tetragonal La<sub>2</sub>Ir<sub>4</sub>CuSi<sub>3</sub> [P-4m2] | DFT (r2SCAN) | ρλ product along the least favorable axis 38.3 ×10⁻¹⁶ Ω m²
tetragonal Sc<sub>2</sub>CoRu [P4/mmm] | DFT (r2SCAN) | K<sub>0</sub> 119 GPa
Cs2SnBr2Cl2I2 [Fmmm] | PET-OMat-S+D3(BJ) (machine-learned potential) | atomic volume 38 Å^3/atom
monoclinic Hf<sub>2</sub>TiSnS<sub>8</sub> [C2/m], ultrathin sheet, 1 layer | HSE06+D3(BJ) | surface electron affinity χ 5.5 eV
hexagonal Zr<sub>2</sub>Zn<sub>2</sub>GaAl [P-6m2] | DFT (r2SCAN) | plasma frequency 3.96 eV | Fermi-surface rms average of v<sub>F</sub> 5.43 ×10⁵ m/s | resistivity–mean free path product (ρλ) 17.9 ×10⁻¹⁶ Ω m² | lowest free-carrier plasma energy 2.91 eV | largest principal plasma frequency 5.49 eV | ρλ along the most favorable axis 10.3 ×10⁻¹⁶ Ω m²
monoclinic TaHf<sub>2</sub>Mo<sub>3</sub>Al<sub>2</sub> [C2], on the lattice of TaNb2Mo3Al2 | DFT (r2SCAN) | electronic DOS in a window of about ±0.2 eV centered on the Fermi energy 0.978 states/eV per atom
triclinic C<sub>4</sub>H<sub>6</sub>N<sub>4</sub>O<sub>3</sub>S<sub>2</sub> [P-1] | r2SCAN+D3(BJ) | calculated band gap 3.6 eV
orthorhombic BaCaMnSe<sub>3</sub> [Cmcm] | r2SCAN+rVV10 | average Bader volume of Ba 27.6 Å3 | average Bader volume of Ca 13.5 Å3 | average Bader volume of Mn 14.3 Å3 | average Bader volume of Se 36.5 Å3
orthorhombic dimolybdenum nitride [Pbcn] | DFT (r2SCAN) | ρλ product along the least favorable axis 17.3 ×10⁻¹⁶ Ω m²
TaNa₂PN₄ [I4̄, no. 82] | DFT (r2SCAN) | electric field gradient asymmetry η at the nitrogen nucleus 0.31 | modulus of the nitrogen nuclear quadrupole coupling e²Qq/h 1.48 MHz | maximum nitrogen nuclear quadrupole resonance (NQR) frequency 1.23 MHz
cubic NdMg [Pm-3m] | DFT (r2SCAN) | unscreened free-carrier plasma energy ħω_p 3.43 eV | first (lowest) plasmon energy 11.04 eV | LSPR quality factor −ε′/ε″ (λ = 633 nm) 0.23 | solar absorptance of an opaque sample 41 % | T<sub>vis</sub> of a 10 nm film 24 % | mean ε2 over 800–2500 nm (interband only, no Drude term) 29
orthorhombic V<sub>5</sub>Tc<sub>5</sub>O<sub>24</sub> [P2<sub>1</sub>2<sub>1</sub>2] | hybrid DFT (HSE06) | calculated minimum vertical gap between the valence and conduction bands 1.54 eV | D<sub>calc</sub> 3.53 g/cm^3 | formation energy with respect to competing phases 22 meV per atom
monoclinic zirconyl sulfate [C2/c] | DFT (r2SCAN) | elastic modulus c<sub>11</sub> 112 GPa | elastic modulus c<sub>12</sub> 60.3 GPa | elastic modulus c<sub>13</sub> 34.3 GPa | elastic modulus c<sub>22</sub> 143 GPa | elastic modulus c<sub>23</sub> 50.5 GPa | elastic modulus c<sub>33</sub> 94.9 GPa
tetragonal Hf<sub>3</sub>Ni<sub>4</sub>Sb<sub>4</sub> [I-42m] | DFT (r2SCAN) | electron DOS mass m<sub>de</sub> 2.0 m_e | effective conduction band density of states (300 K) 6.9e+19 cm⁻³ | energy separation between the two lowest conduction bands 0.00 eV | effective mass (holes) 0.75 m_e | valence band DOS mass 3.4 m_e | valence-band effective DOS at 300 K 1.6e+20 cm⁻³
Sr2MgMoN4 [Pmmn] | hybrid DFT (HSE06) | calculated band gap 2.6 eV
tetragonal Cs<sub>5</sub>AuO<sub>2</sub>Se [P4/mmm] | GW (G0W0 from HSE06) | calculated minimum direct band gap 2.489 eV
rhombohedral Na<sub>2</sub>SnGeCl<sub>6</sub> [R3] | r2SCAN+rVV10 | E above hull 31 meV per atom | atomisation energy per atom 3.25 eV atom⁻¹ | D<sub>calc</sub> 2.64 g/cm^3 | E<sub>form</sub> (SOC) -1.481 eV atom⁻¹
tetragonal Hf<sub>4</sub>Fe<sub>3</sub>Zn [P4/mmm] | DFT (r2SCAN) (remark: metallic, and in good metals electrons carry most of the heat) | B/G ratio 1.99 | v<sub>l</sub> 4.35 km/s | sound velocity v<sub>T</sub> (shear mode) 2.38 km/s | mean acoustic wave velocity 2.66 km/s | Debye temperature θ<sub>D</sub> 313 K | minimum lattice thermal conductivity κ<sub>min</sub> 0.79 W/(m K)
orthorhombic La<sub>2</sub>Co<sub>2</sub>GaC [Immm] | DFT (r2SCAN) | K<sub>0</sub> 89 GPa
triclinic CuSeO<sub>4</sub>·5H<sub>2</sub>O [P-1] | r2SCAN+rVV10 | K<sub>0</sub> 38 GPa
rhombohedral Rb<sub>2</sub>CaHf<sub>3</sub>O<sub>8</sub> [R3m] | DFT (r2SCAN) | formation energy per atom -3.2 eV atom⁻¹
NiSb(10-10)/hexagonal MoTe<sub>2</sub>(0001) | r2SCAN+rVV10 | minimum atom–atom distance between film and substrate 3.41 Å | interfacial dipole 0.200 eV
orthorhombic InScAl<sub>3</sub>Sb<sub>5</sub> [Imm2] | DFT (PBEsol) | lowest optical phonon frequency at Γ (imaginary shown as negative) 24.15 1/cm
cubic yttrium gallium garnet [Ia-3d] | hybrid DFT (HSE06) | calculated minimum vertical gap between the valence and conduction bands 5.36 eV | calculated band gap with SOC 5.35 eV | D<sub>calc</sub> 5.79 g/cm^3 | formation energy with respect to competing phases -49 meV per atom [expt.: band gap = 6.6 eV (garnet, 298 K), optical gap = 5.5 eV (295 K, absorption onset), density = 5.79 g/cm³ (single crystal)]